Computed values

BeSeO3·H2O in P212121, C_O center, 4a site, fractional coordinates 0.21, 0.83, 0.88, growth limit where the defect forms most readily by r2SCAN with HSE06 band edges => E_form at the VBM (q = +2) 2.90 eV, E_form at the VBM (q = +1) 4.65 eV, E_form at the VBM (q = -1) 10.73 eV, E_form at the VBM (q = -2) 14.34 eV
ZrI2, Br substituting for I (site 1 of 2) in a sheet, 1 in 24 by r2SCAN meta-GGA => substitution energy -0.57 eV
Mn2Pd5Sb in Pbam by r2SCAN meta-GGA => E_f -0.48 eV per atom
Sr5RhCl5 in C2/m by HSE06 hybrid DFT => magnitude of the largest Rh magnetic moment within atomic spheres 0.21 μ_B
TbTaO4 in C2/c, F on O's site, site 8f at 0.16 0.29 0.66 by r2SCAN with HSE06 band edges (remark: 4f levels left out) => ε(0/+) − Ev 4.38 eV, Ec − ε(0/+) 1.32 eV
K3GdSi2O7 in P63/mcm by r2SCAN meta-GGA => nearest-neighbour bond length d(Si–O) 1.62 angstrom, nearest-neighbour bond length d(Gd–O) 2.28 angstrom, nearest-neighbour bond length d(K–O) 2.76 angstrom
Sr2MgNpO6 in P21/c by r2SCAN+U => ΔE_hull 0.0 meV per atom, mass density 6.50 g/cc
Sc4Ti2Sn3C3 in C2/c by r2SCAN meta-GGA => D(EF) 0.33 per eV per atom
Ba2Ru2Si2C in C2/m by r2SCAN meta-GGA => plasma frequency 3.15 eV, r.m.s. Fermi speed 5.12 ×10⁵ m/s, resistivity–mean free path product (ρλ) 26.4 ×10⁻¹⁶ Ω m², ħω_p,min 2.06 eV, Drude plasma energy (maximum over directions) 4.12 eV, ρλ along the most favorable axis 16.5 ×10⁻¹⁶ Ω m²
HfCuZn in P-62m by SevenNet-0 (machine-learned potential) => lowest q = 0 optical phonon frequency ν_opt (minus sign if imaginary) 62.97 cm⁻¹
TaSi2 in Cmcm, on the lattice of ZrSi2 by HSE06 hybrid DFT => theoretical VBM–CBM gap 0.00 eV; vs measured: unstrained TaSi2 (P6422): band gap = 0 eV (a metal, no gap)
BaZn2O3 in Immm, K_Ba center, in the growth limit that most favours this defect by r2SCAN with HSE06 band edges (remark: further charges may be stable) => E_form at the VBM (q = -1) 1.10 eV
Cu2InGaSe4 in I-4 by r2SCAN meta-GGA => E_f -0.56 eV per atom
Hf2Pd3Zn in P-3m1 by r2SCAN meta-GGA => E_f -0.65 eV per atom
Ba2IrAuZn6 in Fm-3m by r2SCAN meta-GGA => elastic stiffness constant C11 182 GPa, elastic stiffness constant C12 10.0 GPa, elastic stiffness constant C44 10.6 GPa
Ni6Ir2Si in C2/m by r2SCAN meta-GGA => N(EF) with SOC 0.92 per eV per atom, cohesive energy with SOC 5.12 eV per atom
NbRu2Al3 in P4/mmm, +3.38% shear strain between [001] and [100] by TPSS => density of states within about 0.2 eV of the Fermi energy 0.704 states/eV per atom
zinc aluminum selenide in Fd-3m, temperature: 300 K by r2SCAN meta-GGA => phonon frequency below which 50% of the heat is carried for a grain size of 100 nm 66 cm⁻¹, phonon frequency below which 90% of the heat is carried for a grain size of 100 nm 152 cm⁻¹
YNi2Al5 in I4/mmm by r2SCAN meta-GGA => ε2 at 0.5 eV excluding the intraband (Drude) term 61, ε2 at 0.75 eV excluding the intraband (Drude) term 33, ε2 at 1 eV excluding the intraband (Drude) term 18, ε2 at 1.25 eV excluding the intraband (Drude) term 17, ε2 at 1.5 eV excluding the intraband (Drude) term 16, ε2 at 2 eV excluding the intraband (Drude) term 16
Sr3Au3Zn2 in Cmcm by r2SCAN meta-GGA => electric field gradient (EFG) Vzz at zinc nuclei 3.16 ×10²¹ V/m², Zn quadrupolar asymmetry parameter ηQ 0.04, magnitude of CQ(Zn) 9.33 MHz, frequency of the uppermost Zn NQR line 2.80 MHz
Sr2Au4Ge3As in P-4m2 by r2SCAN meta-GGA => colour parameter L* 75, CIE a* 2, color parameter b* 4, CIE 1976 a,b chroma 5
FeCo2 in P-1 by r2SCAN meta-GGA => theoretical VBM–CBM gap 0.00 eV
Sc2Ni12P7 in P-6 by r2SCAN meta-GGA => E_f -0.80 eV per atom
ferric fluoride in P6/mmm by HSE06 hybrid DFT => magnitude of the largest Fe magnetic moment within atomic spheres 4.13 μ_B, magnitude of the largest F magnetic moment within atomic spheres 0.16 μ_B; vs measured: ordered moment = 4.07 μB (hexagonal tungsten bronze, for Fe, neutron diffraction)
V4SiTe4 in Pbam by r2SCAN+rVV10 => elastic stiffness constant C44 14.2 GPa, elastic stiffness constant C55 11.4 GPa, elastic stiffness constant C66 14.3 GPa
Zn3Al in Cmmm by r2SCAN+SOC => E_f 0.03 eV per atom
MgCd5Zn4Sn2 in I4/mmm by r2SCAN+rVV10 => atomic volume 19.8 Å³ per atom
TlFeVS3 in P21/m by r2SCAN meta-GGA => electric field gradient (EFG) Vzz at thallium nuclei 15.1 ×10²¹ V/m², Tl quadrupolar asymmetry parameter ηQ 0.57, electric field gradient (EFG) Vzz at iron nuclei -8.52 ×10²¹ V/m², Fe quadrupolar asymmetry parameter ηQ 0.39, electric field gradient (EFG) Vzz at vanadium nuclei 3.04 ×10²¹ V/m², V quadrupolar asymmetry parameter ηQ 0.64
copper germanium selenide in Cc, electron transport by r2SCAN + SOC (remark: The undoped crystal's own electrons and holes change the coefficient by 10 μV/K or more up to 10¹⁸ per cm³ at 300 K, up to 10²⁰ at 600 K and up to 10²⁰ at 900 K, and the second set's often at heavier doping and lower temperature too. Those values hang on the gap, and on giving electrons and holes the same relaxation time. r2SCAN usually makes a gap too narrow. HSE06 gives these bands a gap of 0.42 eV) => max. power factor/τ (Seebeck magnitude ≥ 100 μV/K, T = 300 K) 5.3 ×10¹⁰ W/(m K² s)
KMoOsO6 in P312 by PET-OMat-S (machine-learned potential) (remark: without LO-TO splitting) => highest phonon wavenumber at q = 0 (without LO–TO splitting) 669 cm⁻¹
MgZn3S2Se2 in Amm2 by DFT (PBEsol) => theoretical direct band gap 1.668 eV
Ba2HoCu4O8 in Cmmm by r2SCAN meta-GGA => average QTAIM charge of Ba 1.57 e, average QTAIM charge of Ho 2.20 e, average QTAIM charge of Cu 1.11 e, average QTAIM charge of O -1.22 e